Computed values

| formula | space group | case | method | remark | result | experiment |
|---|---|---|---|---|---|---|
| MnTi4(PO4)6(0001) surface | R-3 | outermost layer Ti, subsurface 3 O, from the bulk band edges | r²SCAN+U | - | surface electron affinity (EA) 4.90 eV | - |
| Sr3WN4 | Pmn21 | Nb on W's site, in the growth that favours it most | r²SCAN with HSE06 band edges | - | charge-state +1 formation energy (EF at the VB maximum) 2.17 eV; charge-state -1 formation energy (EF at the VB maximum) 2.48 eV | - |
| Y4PdZn | F-43m | - | r2SCAN meta-GGA | - | spectral position of the reflectivity minimum 600 nm; R_min at the reflectivity dip 53 % | - |
| CePu2H8 | Immm | - | r2SCAN meta-GGA | - | modulus of the Ce atomic spin moment with SO coupling 0.92 μB; modulus of the Pu atomic spin moment with SO coupling 4.24 μB | - |
| UPdIn(10-10) surface | P-62m | 6.2 Å film | DFT-LDA | - | calculated energy band gap 0.00 eV | bulk UPdIn (P-62m): band gap 0 eV (a metal, no gap) |
| SrNp4O12 | C2/m | - | r²SCAN+U | - | number of electrons in occupied 6d states per Np atom 1.5; band center ε_6d − E_VBM of occupied Np states -3.85 eV; number of electrons in occupied 5f states per Np atom 3.6; band center ε_5f − E_VBM of occupied Np states -1.94 eV; number of electrons in occupied 2p states per O atom 4.5; band center ε_2p − E_VBM of occupied O states -2.92 eV | - |
| LiBa2ReN4 | P21/m | K(Ba) defect, site 2e at 0.69 0.25 0.42, in the growth that favours it most | r²SCAN with HSE06 band edges | further charges may be stable | charge-state 0 formation energy (EF at the VB maximum) 1.57 eV; charge-state -1 formation energy (EF at the VB maximum) 2.23 eV | - |
| MnRh2Se4 | Fd-3m | - | r2SCAN meta-GGA | - | E_form -0.64 eV per atom | - |
| LaY2Cu4Ga2 | C2/m | - | r2SCAN meta-GGA | - | worst-axis resistivity scaling figure of merit ρ0 × λ 20.3 ×10⁻¹⁶ Ω m² | - |
| melt-quenched amorphous Si0.59C0.41 (2.449 g/cc) | - | - | r²SCAN with HSE06's shift | a learned potential made the glass; this method failed a lab check: refractive index | real part of the refractive index at 633 nm 3.334 | - |
| SrSc4Pt5 | P4/mmm | - | r2SCAN meta-GGA | - | mean atomic volume 18.9 Å³/atom | - |
| Ba2GeS5 | Cm | - | r²SCAN+rVV10 and r²SCAN | - | longitudinal e_max 0.52 C/m2; maximum longitudinal piezoelectric coefficient d33* 16.4 pC/N; maximum shear piezoelectric response d_shear 43.3 pC/N; hydrostatic d coefficient magnitude 5.8 pC/N; longitudinal piezoelectric g constant maximised over direction 131 mV m/N; highest electromechanical coupling constant K² (thickness mode) 3.1 % | - |
| Y4SnTeSe2 | P2/m | - | r²SCAN+rVV10 | - | total DOS at the Fermi energy calculated with SOC 0.34 per eV per atom | - |
| TiVFe2 | Fm-3m | - | r2SCAN meta-GGA | - | spectral position of the reflectivity minimum 440 nm; R_min at the reflectivity dip 46 % | - |
| C14 TaCo2 | - | -0.5% biaxial strain in the (0001) plane | r2SCAN meta-GGA | - | (0001) out-of-plane strain 0.370 % | - |
| CrNi14Cu | P4/mmm | - | r2SCAN meta-GGA | - | Drude plasma energy ħΩ_p 4.42 eV; root-mean-square Fermi velocity 2.68 ×10⁵ m/s; ρ0λ product 8.74 ×10⁻¹⁶ Ω m²; minimum plasma frequency 3.90 eV; maximum plasma frequency 4.66 eV; ρλ product along the best axis 8.21 ×10⁻¹⁶ Ω m² | - |
| NaCl-type cadmium sulfide | - | - | r2SCAN meta-GGA | - | constant-volume specific heat capacity at 298 K 0.329 kJ/(kg K) | - |
| Zr3NiRhPdAl3 | P-6 | - | r2SCAN meta-GGA | - | colour parameter L* 81; CIELAB a* -2; CIELAB yellow-blue coordinate b* 5; C* (CIELAB color) 6 | - |
| KZr30Ge6Si2N10Te4 | Amm2 | - | r2SCAN meta-GGA | - | mean atomic volume 19.0 Å³/atom | - |
| BaZnSe2 | Pmc21 | - | HSE06 hybrid DFT | - | calculated Eg^dir 1.99 eV; calculated Eg^SOC 1.89 eV | - |
| Zr3N2 | R-3m | - | r2SCAN meta-GGA | - | real permittivity ε′ at 633 nm -4.3; imaginary relative permittivity (2nk) at 633 nm 17 | - |
| ZrHfNbN3 | P3m1 | - | HSE03 | - | mean atomic volume 11.3 Å³/atom | - |
| SrCuSeF | P4/nmm | Se(F) defect | HSE06 hybrid DFT | - | (1-/0) CTL above the VBM 0.11 eV; (1-/0) CTL below the CBM 2.38 eV | - |
| V2OF7 | Cm | - | HSE06 hybrid DFT | - | highest V on-site moment magnitude within atom-centered spheres 0.73 μB | - |
| RbSn2VBr8 | P-1 | - | r²SCAN+U+rVV10 | - | shortest V–Br bond length 2.52 Å; shortest Sn–Br bond length 2.72 Å; shortest Rb–Br bond length 3.41 Å | - |
| Ca2ZnCd3Ga2Al2 | C2 | - | DFT (PBEsol) | - | mean atomic volume 21.0 Å³/atom | - |
| GaAl3P4 | P-43m | - | a fit to the RPA's screening (on r²SCAN's bands) | - | screening parameter μ 1.21 Å⁻¹ | - |
| YNiAl2 | P4/mmm | - | LAK | doubtful: it includes the strain energy of another functional's geometry | mixing energy relative to YAl and NiAl in the Pm-3m structure 270.5 meV per atom | - |
| CoNiPt2 | Pmmm | - | r2SCAN meta-GGA | - | unscreened free-carrier plasma energy ħω_p 6.53 eV; lowest principal unscreened plasma frequency 5.68 eV; lowest plasmon frequency 22.73 eV; −ε′/ε″ (633 nm) 0.41; solar absorptance of an opaque sample 29 %; light transmittance τv of a 10 nm layer 16 % | - |
| α-PbO2-type tin dioxide | - | - | r2SCAN meta-GGA | - | electron m* (∥ c) 0.21 mₑ; electron effective mass along [010] 0.21 mₑ; electron effective mass me* along the a direction 0.22 mₑ | SnO2 (P42/mnm): electron mass 0.23 m_e (along c), electron mass 0.3 m_e (single crystal, in the basal plane) |
| Ga2SiS | P-4m2 | - | r²SCAN+rVV10 | - | incompressibility 71 GPa | - |
| Ag2Au3 | P4/m | - | r2SCAN meta-GGA | - | partial DOS of Ag 4d states at EF per eV and Ag atom 0.041; partial DOS of Au 5d states at EF per eV and Au atom 0.078 | - |